composition, source, cell volume V [Å³]
"NaYbSe2 (phase I, rhombohedral, hexagonal axes, R-3m, hexagonal axes, 12 atoms per cell, powder, synchrotron XRD)", lab-measured, 295.2
"SrLiBO3 (P21/c, 24 atoms per cell, diffraction)", lab-measured, 279.3
"Zr(BH4)4 (cubic, P-43m, 21 atoms per cell)", lab-measured, 201.2
"Mg (P63/mmc, 2 atoms per cell, 298 K, diffraction)", lab-measured, 46.47
"Dy3Ga5O12 (Ia-3d, 160 atoms per cell, 300 K, diffraction)", lab-measured, 1864
"P2H10S4N2O (Pbam, Z = 4, diffraction)", lab-measured, 1006
"LaNi2 (Fd-3m, Z = 8, diffraction)", lab-measured, 397.6
"C11H6S (P21, Z = 4, 293 K, diffraction)", lab-measured, 767.7
"Rb2CaH4 (I4/mmm, 14 atoms per cell, 293 K, neutron powder diffraction)", lab-measured, 300
"YbIn5Co (P4/mmm, 7 atoms per cell, diffraction)", lab-measured, 154.5
"Sr3Sb4S9 (Pna21, 64 atoms per cell, diffraction)", lab-measured, 1627
"TbFe4P12 (Im-3, Z = 2, powder XRD)", lab-measured, 473.2
"CoF2 (rutile, P42/mnm, Z = 2, 300 K)", lab-measured, 70.13
"Mn3ZnN (Pm-3m, Z = 1, diffraction)", lab-measured, 59.41
"Sr2MnWO6 (cubic, (NH4)3FeF6 type, Fm-3m, 40 atoms per cell)", lab-measured, 513.9
"Cu2MnAl (Heusler (Cu2MnAl type), Fm-3m, Z = 4, polycrystal, melt-spun ribbon, X-ray diffraction)", lab-measured, 210.3
"SrSn (Cmcm, 8 atoms per cell)", lab-measured, 273
"Hg3S2ICl (C2/m, Z = 8, diffraction)", lab-measured, 1543
"FeSi2 (Cmce, 48 atoms per cell, polycrystal, 295 K, powder X-ray diffraction)", lab-measured, 604
"MgPt (FeSi type (B20), P213, 8 atoms per cell)", lab-measured, 115
"Ca (β, bcc, Im-3m, 2 atoms per cell, high-temperature phase)", lab-measured, 89.92
"C6H8O11N10 (P-1, 70 atoms per cell, 296 K, diffraction)", lab-measured, 713.9
"C9H10O4 (P1, Z = 1, 293 K, diffraction)", lab-measured, 211.3
"Sc3OsC4 (C2/m, 32 atoms per cell, 293 K, diffraction)", lab-measured, 368.7
"PrPtMg (P-62m, 9 atoms per cell, X-ray diffraction)", lab-measured, 202.3
"WSi2 (MoSi2 type, I4/mmm, Z = 2)", lab-measured, 81.77
"YB6 (CaB6 type, Pm-3m, 7 atoms per cell)", lab-measured, 69.07
"Ca5MnPb3 (P63/mcm, Z = 2)", lab-measured, 531.6
"ThSiO4 (α, zircon type (thorite), I41/amd, Z = 4, hydrothermal, post-treated)", lab-measured, 321.6
"TeO2 (paratellurite, P41212, Z = 4, single crystal)", lab-measured, 175.4
"EuAl4Si2Ir (P4/mmm, Z = 1, single crystal, 295 K, single-crystal X-ray diffraction)", lab-measured, 145.4
"Zn (hcp, P63/mmc, 2 atoms per cell)", lab-measured, 29.98